Computed values

Compound & Space group & Case & Functional & Remark & Highest zone-center phonon [cm⁻¹] & expt. \\
\hline
cubic Sc3MgO & Pm-3m, cubic & applied [110]–[001] shear of +1.5% & HSE12 & without LO-TO splitting & 412 & - \\
hexagonal RuMoNbC & P-6m2, hexagonal & - & DFT (PBEsol) & without LO-TO splitting & 671 & - \\
triclinic barium nickel pyrophosphate & P-1, triclinic & - & r2SCAN+U & without LO-TO splitting & 1216 & - \\
hexagonal PdBaO3 & P63/mmc, hexagonal & - & DFT (r2SCAN) & has imaginary modes; without LO-TO splitting & 598 & - \\
monoclinic V2FeBa2O9 & P21/m, monoclinic & - & r2SCAN+U & has imaginary modes; without LO-TO splitting & 928 & - \\
triclinic AlInCu2S3Se & P1, triclinic & - & DFT (PBEsol) & without LO-TO splitting & 416 & - \\
monoclinic CdMgSr4P2As2 & Pm, monoclinic & - & DFT (PBEsol) & without LO-TO splitting & 324 & - \\
trigonal Si3C & P-3m1, trigonal & +3% uniaxial deformation along [11-20], cell otherwise fixed & MEAM (force field) & without LO-TO splitting & 798 & - \\
orthorhombic barium hafnium sulfide & Pnma, orthorhombic & - & DFT (r2SCAN) & without LO-TO splitting & 360 & - \\
orthorhombic VRb2Cl3F & Immm, orthorhombic & uniaxial strain ε = +2.4% along [001] & CHGNet 0.3.0 (machine-learned potential) & not the ground state; without LO-TO splitting & 323 & - \\
monoclinic W2HoLiO8 & P2/c, monoclinic & - & DFT (r2SCAN) & without LO-TO splitting & 923 & - \\
hexagonal ordered MoSe1.5Te0.5 & P-6m2, hexagonal & - & HSE06+D3(BJ) & without LO-TO splitting & 374 & - \\
monoclinic Cu3Ti2 & C2/m, monoclinic & - & DFT (r2SCAN) & without LO-TO splitting & 300 & - \\
monoclinic KHSe & P21/m, monoclinic & - & BEEF-vdW & doubtful: it relaxed to a cell whose proportions differ from the given one's by over 8%; without LO-TO splitting & 2292 & - \\
orthorhombic MnSr2As2 & Cmc21, orthorhombic & - & r2SCAN+rVV10 & without LO-TO splitting & 219 & - \\
hexagonal barium manganite & P63mc, hexagonal & - & DFT (PBEsol) & without LO-TO splitting & 666 & highest zone-centre phonon 660 cm⁻¹ (single crystal, 295 K, Raman) \\
tetragonal CdSiBi2 & I-42d, tetragonal & uniaxial strain ε = +1% along [100] & DFT (LDA) & without LO-TO splitting & 304 & - \\
orthorhombic CdHg4Se2Te3 & Imm2, orthorhombic & (010) in-plane biaxial strain of +1% & PET-OMat-S (machine-learned potential) & without LO-TO splitting & 150 & - \\
trigonal Zn3STe2 & P3m1, trigonal & - & Stillinger-Weber (force field) & without LO-TO splitting & 409 & - \\
rhombohedral ReV3Ta2 & R-3m, rhombohedral & - & DFT (PBEsol) & without LO-TO splitting & 425 & - \\
tetragonal KRb2CsH4 & P4/mmm, tetragonal & - & PBEsol+D3(BJ) & without LO-TO splitting & 693 & - \\
KErW2O8 & C2/c & - & DFT (r2SCAN) & without LO-TO splitting & 941 & - \\
trigonal Cd3Mg3Se5Te & P3m1, trigonal & - & hybrid DFT (HSE06) & without LO-TO splitting & 312 & - \\
rhombohedral InTlNa2F6 & R3, rhombohedral & applied [0001]–[11-20] shear of +1.5% & DFT (PBEsol) & without LO-TO splitting & 456 & - \\